GGA-PBE gives rock salt NaH (remark: doubtful) an average linear CTE at 300 K of 37.31 ppm/°C, an overall Grueneisen parameter (T = 300 K) of 1.286, an isobaric heat capacity at 300 K of 36.12 J/(mol K) and an entropy (298.15 K) of 39.00 J/(mol K). In experiments on it, the linear thermal expansion coefficient is 64 10⁻⁶/K (295 K, quoted from Handbook of Physical Quantities), the heat capacity is 36.39 J/(mol K) (298 K) and the standard entropy is 40.02 J/(mol K) (298 K).
a learned potential, quasi-harmonic to first order, at constant pressure, on a structure that the potential relaxed and DFT didn't gives Al1 Au2 (Pnma) a MLIP-predicted specific heat at constant pressure at 300 K of 73.8 J/(mol K).